Calculated properties

CaPdTe [P63/mmc] by r2SCAN -> E_above_hull 79 meV/atom, atomization energy per atom 4.02 eV atom⁻¹, electronic DOS g(EF) 0.004 per eV per atom, unrenormalized Sommerfeld coefficient γ0 0.027 mJ/(mol K²), volumetric mass density 6.29 g/cm³, formation energy per atom including spin-orbit coupling -1.194 eV atom⁻¹
amorphous copper-niobium (72 at.% Cu and 28 at.% Nb) by r2SCAN (remark: a learned potential made the glass; the alloy has partly unmixed) -> electronic DOS g(EF) 0.57 per eV per atom, Sommerfeld parameter γ without mass enhancement 1.6 ×10⁻⁴ k_B/K per atom
FeZnGe (iron zinc germanide) [#47] by r2SCAN -> E_above_hull 102 meV/atom, atomization energy per atom 3.27 eV atom⁻¹, electronic DOS g(EF) 0.35 per eV per atom, unrenormalized Sommerfeld coefficient γ0 2.49 mJ/(mol K²), volumetric mass density 6.92 g/cm³
intermetallic CoNiCuAl2 [#156], P = 3 GPa by PBEsol+DMFT -> electronic specific heat coefficient 9.080 mJ/(mol K²)
RbSmP4O12 [#15] by r2SCAN -> phonon entropy Sph(50 K) 32 J/(mol K), phonon entropy Sph(100 K) 97 J/(mol K), phonon entropy Sph(200 K) 221 J/(mol K), phonon entropy Sph(298 K) 324 J/(mol K), phonon entropy Sph(600 K) 562 J/(mol K), phonon entropy Sph(1000 K) 769 J/(mol K)
melt-quenched amorphous Hf21.1La10.5Si3.5O64.9 by r2SCAN+rVV10 (remark: a learned potential made the glass) -> S_vib(300 K) 2.57 k_B per atom, ZPVE 66.3 meV/atom
InSn4S5 (indium tin sulfide) [#87] by r2SCAN -> E_above_hull 128 meV/atom, atomization energy per atom 3.43 eV atom⁻¹, electronic DOS g(EF) 0.17 per eV per atom, unrenormalized Sommerfeld coefficient γ0 3.9 mJ/(mol K²), volumetric mass density 5.15 g/cm³, formation energy per atom including spin-orbit coupling -0.398 eV atom⁻¹
L10 TiRh by r2SCAN -> E_above_hull 24 meV/atom, atomization energy per atom 5.85 eV atom⁻¹, electronic DOS g(EF) 1.12 per eV per atom, unrenormalized Sommerfeld coefficient γ0 5.28 mJ/(mol K²), volumetric mass density 8.50 g/cm³ [expt.: TiRh (phase not stated): Sommerfeld coefficient 4.92 mJ/(mol K²) (low-temperature specific heat), density 8.31 g/cm³]
Np5PS4 [#87] by r2SCAN -> E_above_hull 2 meV/atom, atomization energy per atom 5.68 eV atom⁻¹, electronic DOS g(EF) 0.60 per eV per atom, unrenormalized Sommerfeld coefficient γ0 14.1 mJ/(mol K²), volumetric mass density 9.73 g/cm³, formation energy per atom including spin-orbit coupling -1.897 eV atom⁻¹
TiRu2NiAlSi [#107] by PBEsol+DMFT -> electronic specific heat coefficient 4.506 mJ/(mol K²)
scheelite-type strontium molybdate(VI) (SrMoO4) by PET-OMAD-S (machine-learned potential) -> mean linear expansion coefficient α at room temperature 12.52 10⁻⁶/K, Grüneisen parameter at room temperature 1.157, molar heat capacity at constant pressure and 300 K 117.24 J/(mol K), entropy at 298.15 K 138.12 J/(mol K) [expt.: linear thermal expansion coefficient 11.5 10⁻⁶/K (powder, 298 to 1273 K, high-temperature X-ray diffraction), Grüneisen parameter 0.995 (298 K, Hill average from single-crystal elastic constants, ultrasonic pulse), heat capacity 116.7 J/(mol K) (298.15 K, low-temperature calorimetry), standard entropy 128.9 J/(mol K) (tetragonal, 298 K)]
Y2Ge (yttrium germanide) [#148] by PET-OMat, harmonic, on a structure that the potential relaxed and DFT didn't -> first phononic band gap edge ratio from a machine-learned interatomic potential (upper/lower, 1 when there is no gap) 1, zero-point energy from a machine-learned potential 23.6 meV/atom, vibrational contribution to the entropy at T = 298 K (ML potential) 117.3 J/(mol K)
D019 MoCo3, -0.5% (0001) biaxial strain by PBEsol+DMFT -> electronic specific heat coefficient 16.672 mJ/(mol K²)
Ho(CH3ON)2(HCO2)3 [C2] by r2SCAN -> constant-volume heat capacity (Cv, 50 K) 72 J/(mol K), constant-volume heat capacity (Cv, 100 K) 168 J/(mol K), constant-volume heat capacity (Cv, 200 K) 250 J/(mol K), constant-volume heat capacity (Cv, 298 K) 300 J/(mol K), constant-volume heat capacity (Cv, 600 K) 418 J/(mol K), constant-volume heat capacity (Cv, 1000 K) 503 J/(mol K)
Zr2NbVC2N2 [#10], superlattice, 2/2 stacking by PBEsol+DMFT -> electronic specific heat coefficient 6.184 mJ/(mol K²)
Co4B6O13 [I-43m] by r2SCAN+U -> phonon entropy Sph(50 K) 7 J/(mol K), phonon entropy Sph(100 K) 46 J/(mol K), phonon entropy Sph(200 K) 152 J/(mol K), phonon entropy Sph(298 K) 260 J/(mol K), phonon entropy Sph(600 K) 540 J/(mol K), phonon entropy Sph(1000 K) 798 J/(mol K)
intermetallic Ta6Zn7 [#166] by r2SCAN -> phonon entropy Sph(50 K) 35 J/(mol K), phonon entropy Sph(100 K) 140 J/(mol K), phonon entropy Sph(200 K) 318 J/(mol K), phonon entropy Sph(298 K) 437 J/(mol K), phonon entropy Sph(600 K) 658 J/(mol K), phonon entropy Sph(1000 K) 822 J/(mol K)
La6AsTe3S2 [C2/m] by r2SCAN+rVV10 -> E_above_hull 6 meV/atom, atomization energy per atom 5.58 eV atom⁻¹, electronic DOS g(EF) 0.40 per eV per atom, unrenormalized Sommerfeld coefficient γ0 11.3 mJ/(mol K²), volumetric mass density 6.24 g/cm³, formation energy per atom including spin-orbit coupling -2.065 eV atom⁻¹
Pt5CuSi (platinum copper silicide) [#123] by r2SCAN -> E_above_hull 52 meV/atom, atomization energy per atom 5.65 eV atom⁻¹, electronic DOS g(EF) 0.73 per eV per atom, unrenormalized Sommerfeld coefficient γ0 12.04 mJ/(mol K²), volumetric mass density 16.91 g/cm³, formation energy per atom including spin-orbit coupling -0.342 eV atom⁻¹
Co3NiAs12 (cobalt nickel arsenide) [#148] by r2SCAN -> E_above_hull 15 meV/atom, atomization energy per atom 3.58 eV atom⁻¹, electronic DOS g(EF) 0.29 per eV per atom, unrenormalized Sommerfeld coefficient γ0 11.0 mJ/(mol K²), volumetric mass density 6.75 g/cm³
La6RuGa3 [P21/c] by r2SCAN -> E_above_hull 101 meV/atom, atomization energy per atom 4.27 eV atom⁻¹, electronic DOS g(EF) 0.72 per eV per atom, unrenormalized Sommerfeld coefficient γ0 17.0 mJ/(mol K²), volumetric mass density 6.62 g/cm³
Cu2ZnGeSe2S2 [#42] by r2SCAN -> phonon entropy Sph(50 K) 32.0 J/(mol K), phonon entropy Sph(100 K) 93.6 J/(mol K), phonon entropy Sph(200 K) 195.2 J/(mol K), phonon entropy Sph(298 K) 266.4 J/(mol K), phonon entropy Sph(600 K) 400.0 J/(mol K), phonon entropy Sph(1000 K) 500.8 J/(mol K)
Ba2NF [#166] by r2SCAN -> phonon entropy Sph(50 K) 24.0 J/(mol K), phonon entropy Sph(100 K) 64.0 J/(mol K), phonon entropy Sph(200 K) 120.8 J/(mol K), phonon entropy Sph(298 K) 157.6 J/(mol K), phonon entropy Sph(600 K) 225.6 J/(mol K), phonon entropy Sph(1000 K) 276.0 J/(mol K)
Ti6O (titanium oxide) [#162], -1% (11-20) biaxial strain by PBEsol+DMFT -> electronic specific heat coefficient 13.594 mJ/(mol K²)
intermetallic V2Ru [#139] by r2SCAN -> entropy at 298.15 K 75.24 J/(mol K)
intermetallic Pd3Al [#140] by r2SCAN -> E_above_hull 12 meV/atom, atomization energy per atom 4.61 eV atom⁻¹, electronic DOS g(EF) 0.41 per eV per atom, unrenormalized Sommerfeld coefficient γ0 3.88 mJ/(mol K²), volumetric mass density 9.88 g/cm³
CaAg4P2 [R-3m] by r2SCAN -> E_above_hull 98 meV/atom, atomization energy per atom 3.22 eV atom⁻¹, electronic DOS g(EF) 0.07 per eV per atom, unrenormalized Sommerfeld coefficient γ0 1.26 mJ/(mol K²), volumetric mass density 6.73 g/cm³
BaAg3Si (barium silver silicide) [#107] by r2SCAN -> E_above_hull 55 meV/atom, atomization energy per atom 3.28 eV atom⁻¹, electronic DOS g(EF) 0.34 per eV per atom, unrenormalized Sommerfeld coefficient γ0 4.05 mJ/(mol K²), volumetric mass density 7.00 g/cm³
melt-quenched amorphous Si26.5Ca10.3O63.2 by r2SCAN+rVV10 (remark: a learned potential made the glass) -> S_vib(300 K) 1.91 k_B per atom, ZPVE 94.2 meV/atom
Co2PtSi4 (cobalt platinum silicide) [#166] by r2SCAN -> E_above_hull 82 meV/atom, atomization energy per atom 5.25 eV atom⁻¹, electronic DOS g(EF) 0.42 per eV per atom, unrenormalized Sommerfeld coefficient γ0 6.86 mJ/(mol K²), volumetric mass density 7.58 g/cm³, formation energy per atom including spin-orbit coupling -0.418 eV atom⁻¹
Bi6WO12 [R-3] by r2SCAN+rVV10, quasi-harmonic to first order, at constant pressure, with the electrons' part, if any -> heat capacity at constant pressure at room temperature (r2SCAN) 401 J/(mol K)
intermetallic Hf2IrPt [#63] by r2SCAN -> E_above_hull 66 meV/atom, atomization energy per atom 7.45 eV atom⁻¹, electronic DOS g(EF) 0.49 per eV per atom, unrenormalized Sommerfeld coefficient γ0 4.60 mJ/(mol K²), volumetric mass density 16.87 g/cm³, formation energy per atom including spin-orbit coupling -1.065 eV atom⁻¹